formula  space group  system  method  remark  result  experiment
CsTlIn2Br8  I-4  -  r2SCAN+rVV10  -  hole mass (in the ab plane) 5.7 m_e; hole mass (along c) 15 m_e  -
HfTiO4  I41/a  F on O's site  r2SCAN with HSE06 band edges  further charges may be stable  emission width at 300 K (hole capture at charge 0) 0.64 eV  -
quadruple perovskite Cr4Cu3BiO12  Im-3, No. 204  -  r2SCAN+U  -  magnetisation 0.36 T; spin polarisation at Fermi level 100 %  Cr4Cu3BiO12 (A-site ordered quadruple perovskite, low-temperature charge-disproportionated phase, C2/m): saturation moment per atom = 0.25 μB (powder, SQUID magnetometry)
CsI3  Pnma  -  r2SCAN+rVV10  -  formation energy -0.95 eV per atom  formation enthalpy = -361 kJ/mol (orthorhombic)
orthorhombic Ga2Ir  Cmcm, No. 63  -  r2SCAN+SOC  The undoped crystal's own electrons and holes change the coefficient by 10 μV/K or more up to 10²¹ per cm³ at 300 K, up to 10²¹ at 600 K and up to 10²¹ at 900 K, and the second set's often at heavier doping and lower temperature too. Those values hang on the overlap, and on giving electrons and holes the same relaxation time. HSE06 gives these bands no gap  undoped conductivity over relaxation time (c, 300 K) 130 ×10¹⁸ per Ω m s; undoped conductivity over relaxation time (c, 600 K) 130 ×10¹⁸ per Ω m s; undoped conductivity over relaxation time (c, 900 K) 130 ×10¹⁸ per Ω m s  -
monoclinic Mg2UBa2As4  C2/m, No. 12  -  r2SCAN+rVV10  -  quadrupole coupling size (Mg) 3.53 MHz; highest NQR line (Mg) 1.04 MHz  -
cubic MnCsF3  Pm-3m, No. 221  -  r2SCAN+U  -  mean spins with what they induce (Mn) 5 μB  -
Pm-3m VTc(111) on Pnma GeS(100)  -  -  r2SCAN+rVV10  this method failed a lab check: work of separation  work of separation 3.12 J/m²  -
tetragonal Mn2BaAs2  I4/mmm, No. 139  -  DFT-r2SCAN  -  largest atomic moment 3.94 μB; magnetisation 0.00 T; lead of parallel spins over the best other order -441.2 meV per magnetic atom  ordered moment = 3.88 μB (tetragonal ThCr2Si2-type, for Mn, 10 K, neutron powder diffraction)
C6H3KN2O4  Cc  -  DFT-r2SCAN  -  powder d 0.04 pm/V; largest d with pump and harmonic polarised alike 0.06 pm/V; Miller ratio 0.009 pm/V  -
monoclinic Ga2O3  -  C(O)-F(O)  DFT-HSE06  C_O–F_O(+5) may not be converged  net spin moment (charge +5) 0 μB  -
Sr2CaLaS4  P2/m  -  r2SCAN+rVV10  -  colour CIELAB (L*) 32; colour CIELAB (a*) -1; colour CIELAB (b*) -12; colour CIELAB (C*) 12  -